First-principles data

[PET-OMAD-S (machine-learned potential)] Cu: bulk modulus B_0 = 152 GPa; vs experimental value: bulk modulus = 137.1 GPa (300 K, ultrasonic pulse-echo)
[r2SCAN+rVV10] monoclinic RbNi3AlO8 (Cm, no. 8): bulk modulus B_0 = 175 GPa